DFT results

orthorhombic Hf3Rh4Ge2Si2 (No. 71) by r2SCAN => E_above_hull 4 meV per atom, crystal binding energy relative to isolated atoms 6.24 eV/atom, density of states at the Fermi level 0.43 per eV per atom, bare electronic specific heat coefficient γ 11.1 mJ/(mol K²), ρ 11.02 g/cc, heat of formation with spin-orbit effects included -0.967 eV/atom
rhombohedral BiMg16Si7O31F (No. 160) by r²SCAN, harmonic => band-edge frequency ratio f_upper/f_lower of the first phononic bandgap calculated with r2SCAN (1 if no gap exists) 1.08, zero-point energy (r2SCAN) 85.0 meV per atom, harmonic vibrational entropy at 298 K from r2SCAN 734 J/(mol K)
orthorhombic Ta5Nb (No. 65) by r2SCAN => E_above_hull 9 meV per atom, crystal binding energy relative to isolated atoms 7.70 eV/atom, density of states at the Fermi level 1.27 per eV per atom, bare electronic specific heat coefficient γ 17.94 mJ/(mol K²), ρ 15.3 g/cc, heat of formation with spin-orbit effects included -0.002 eV/atom
hexagonal NbP (No. 187) by r2SCAN => electron-phonon interaction constant λel-ph 0.09, relative contribution of the three lowest phonon branches to λ 58 %, superconducting Tc 0.00 K, anisotropic superconducting transition temperature 0.00 K, electronic specific heat coefficient γ including electron-phonon enhancement 0.94 mJ/(K² mol of formula units), N_↑(EF) + N_↓(EF) 0.18 per eV per atom; vs observed: NbP (I41md): Sommerfeld coefficient = 0.15 mJ/(mol K²) (below 10 K, from the heat capacity, on a single crystal)
orthorhombic LaAuSn2 (No. 71) by r2SCAN => E_above_hull 45 meV per atom, crystal binding energy relative to isolated atoms 4.14 eV/atom, density of states at the Fermi level 0.37 per eV per atom, bare electronic specific heat coefficient γ 3.52 mJ/(mol K²), ρ 9.03 g/cc, heat of formation with spin-orbit effects included -0.684 eV/atom
tetragonal BaY2F8 (No. 123) by r2SCAN => CV at 50 K 44 J/(mol K), CV at 100 K 120 J/(mol K), CV at 200 K 209 J/(mol K), CV at 298 K 241 J/(mol K), CV at 600 K 265 J/(mol K), CV at 1000 K 271 J/(mol K); vs observed: BaY2F8 (monoclinic, C2/m): heat capacity = 230 J/(mol K)
Ti4ZnGa3 (Fmmm) by r2SCAN => E_above_hull 12 meV per atom, crystal binding energy relative to isolated atoms 4.06 eV/atom, density of states at the Fermi level 0.67 per eV per atom, bare electronic specific heat coefficient γ 12.72 mJ/(mol K²), ρ 6.30 g/cc
Cu2InBSe4 (I-4) by PBEsol => lowest optical phonon frequency at Γ (imaginary shown as negative) 57.81 cm-1, mean coefficient of linear thermal expansion at T = 300 K 8.471 ppm/K, heat-capacity-weighted average of the mode Grüneisen parameters at 300 K 1.058, heat capacity at constant pressure (300 K) 182.64 J/(mol K), entropy S at T = 298.15 K 268.64 J/(mol K)
Ti2WO6 (C2/m) by r²SCAN+U => S_vib(50 K) 7.2 J/(mol K), S_vib(100 K) 30.6 J/(mol K), S_vib(200 K) 92.7 J/(mol K), S_vib(298 K) 153.0 J/(mol K), S_vib(600 K) 286.2 J/(mol K), S_vib(1000 K) 395.1 J/(mol K)
Nb8Pd (I4/mmm) by r2SCAN => E_above_hull 7 meV per atom, crystal binding energy relative to isolated atoms 6.26 eV/atom, density of states at the Fermi level 0.83 per eV per atom, bare electronic specific heat coefficient γ 17.55 mJ/(mol K²), ρ 8.88 g/cc
ZrPtSn (F-43m) by PET-OMAD-S (machine-learned potential) => lowest optical phonon frequency at Γ (imaginary shown as negative) 164.8 cm-1, mean coefficient of linear thermal expansion at T = 300 K 7.412 ppm/K, heat-capacity-weighted average of the mode Grüneisen parameters at 300 K 1.588, heat capacity at constant pressure (300 K) 72.30 J/(mol K), entropy S at T = 298.15 K 107.97 J/(mol K)
half-Heusler HfCoSb by r2SCAN => CV at 50 K 18.0 J/(mol K), CV at 100 K 45.6 J/(mol K), CV at 200 K 65.1 J/(mol K), CV at 298 K 70.2 J/(mol K), CV at 600 K 73.5 J/(mol K), CV at 1000 K 74.4 J/(mol K)
Mg3AgGa2 (P4/mmm) by r2SCAN => E_above_hull 42 meV per atom, crystal binding energy relative to isolated atoms 2.42 eV/atom, density of states at the Fermi level 0.29 per eV per atom, bare electronic specific heat coefficient γ 4.14 mJ/(mol K²), ρ 4.80 g/cc
tetragonal SrCaMg (No. 129) by r²SCAN+rVV10, harmonic, at constant volume => constant-volume heat capacity at 298 K (r2SCAN, harmonic approximation) 72.6 J/(mol K)
orthorhombic Sc2AgSi3 (No. 69) by r2SCAN => E_above_hull 96 meV per atom, crystal binding energy relative to isolated atoms 4.64 eV/atom, density of states at the Fermi level 0.31 per eV per atom, bare electronic specific heat coefficient γ 4.32 mJ/(mol K²), ρ 4.43 g/cc
orthorhombic MgZrNi10 (No. 47) by r2SCAN => E_above_hull 67 meV per atom, crystal binding energy relative to isolated atoms 4.62 eV/atom, density of states at the Fermi level 0.74 per eV per atom, bare electronic specific heat coefficient γ 20.9 mJ/(mol K²), ρ 7.80 g/cc
scheelite LaNbO4 by r2SCAN => CV at 50 K 22.8 J/(mol K), CV at 100 K 56.4 J/(mol K), CV at 200 K 96.0 J/(mol K), CV at 298 K 117.0 J/(mol K), CV at 600 K 139.2 J/(mol K), CV at 1000 K 145.8 J/(mol K)
monoclinic Sc4OsCl4 (No. 15) by r2SCAN => CV at 50 K 46.8 J/(mol K), CV at 100 K 129.6 J/(mol K), CV at 200 K 191.7 J/(mol K), CV at 298 K 208.8 J/(mol K), CV at 600 K 220.5 J/(mol K), CV at 1000 K 223.2 J/(mol K)
hexagonal Y3Mg3PtCuZn (No. 174) by r2SCAN => E_above_hull 0.0 meV per atom, crystal binding energy relative to isolated atoms 3.69 eV/atom, density of states at the Fermi level 0.78 per eV per atom, bare electronic specific heat coefficient γ 16.47 mJ/(mol K²), ρ 5.62 g/cc, heat of formation with spin-orbit effects included -0.519 eV/atom
orthorhombic Zr4Fe2As3 (No. 38) by PBEsol+DMFT => γ 90.00 mJ/(mol K²)
rhombohedral ZnMnCr2O6 (No. 146) by r²SCAN+U => S_vib(50 K) 4 J/(mol K), S_vib(100 K) 25 J/(mol K), S_vib(200 K) 87 J/(mol K), S_vib(298 K) 150 J/(mol K), S_vib(600 K) 295 J/(mol K), S_vib(1000 K) 416 J/(mol K)
hexagonal Sc6Bi2As (No. 189) by r2SCAN => E_above_hull 20 meV per atom, crystal binding energy relative to isolated atoms 4.30 eV/atom, density of states at the Fermi level 0.55 per eV per atom, bare electronic specific heat coefficient γ 11.70 mJ/(mol K²), ρ 6.14 g/cc, heat of formation with spin-orbit effects included -0.770 eV/atom
monoclinic Co3PdNi4 (No. 12) by PBEsol+DMFT => γ 182.08 mJ/(mol K²)
triclinic YVSe4 (No. 2) by r²SCAN+rVV10 => CV at 50 K 57.6 J/(mol K), CV at 100 K 99.6 J/(mol K), CV at 200 K 129.6 J/(mol K), CV at 298 K 139.2 J/(mol K), CV at 600 K 147.0 J/(mol K), CV at 1000 K 148.8 J/(mol K)
orthorhombic Ce2CmN3 (No. 71) by r2SCAN => E_above_hull 4 meV per atom, crystal binding energy relative to isolated atoms 6.00 eV/atom, density of states at the Fermi level 0.62 per eV per atom, bare electronic specific heat coefficient γ 1.74 ×10⁻⁴ k_B/K per atom, ρ 9.70 g/cc, net magnetic moment 0.00 μB per formula unit
orthorhombic NaCN2H (No. 57) by r2SCAN => S_vib(50 K) 6.5 J/(mol K), S_vib(100 K) 26.5 J/(mol K), S_vib(200 K) 64.0 J/(mol K), S_vib(298 K) 93.0 J/(mol K), S_vib(600 K) 155.0 J/(mol K), S_vib(1000 K) 207.5 J/(mol K)
tetragonal Co2TiSi2 (No. 139), fixed Co2HfSi2 cell by PBEsol+DMFT => γ 8.990 mJ/(mol K²)
tetragonal Fe3NiAl4 (No. 123) by r2SCAN => E_above_hull 28 meV per atom, crystal binding energy relative to isolated atoms 4.46 eV/atom, density of states at the Fermi level 0.30 per eV per atom, bare electronic specific heat coefficient γ 5.68 mJ/(mol K²), ρ 5.52 g/cc
orthorhombic Ba2Pt3Ga5 (No. 72) by r2SCAN => E_above_hull 30 meV per atom, crystal binding energy relative to isolated atoms 4.32 eV/atom, density of states at the Fermi level 0.40 per eV per atom, bare electronic specific heat coefficient γ 9.4 mJ/(mol K²), ρ 9.51 g/cc, heat of formation with spin-orbit effects included -0.770 eV/atom
rhombohedral Co3Zn (No. 166) by PBEsol+DMFT => γ 42.20 mJ/(mol K²)
mullite-type Bi2Fe4O9 by r²SCAN+U => CV at 50 K 57 J/(mol K), CV at 100 K 132 J/(mol K), CV at 200 K 240 J/(mol K), CV at 298 K 294 J/(mol K), CV at 600 K 350 J/(mol K), CV at 1000 K 364 J/(mol K)
hexagonal PuPtIn (No. 189) by r2SCAN => E_above_hull 0.0 meV per atom, crystal binding energy relative to isolated atoms 4.70 eV/atom, density of states at the Fermi level 0.96 per eV per atom, bare electronic specific heat coefficient γ 6.81 mJ/(mol K²), ρ 13.66 g/cc, heat of formation with spin-orbit effects included -0.903 eV/atom